Calculations on Lu3Ru [Pnma] with r2SCAN meta-GGA yield an atomic volume of 24.2 Å3/atom.
As measured, RuB2 (Pmmn) has a volume of 8.97 Å³/atom (diffraction). With r2SCAN meta-GGA, we obtain for orthorhombic ruthenium diboride an atomic volume of 9.0 Å3/atom.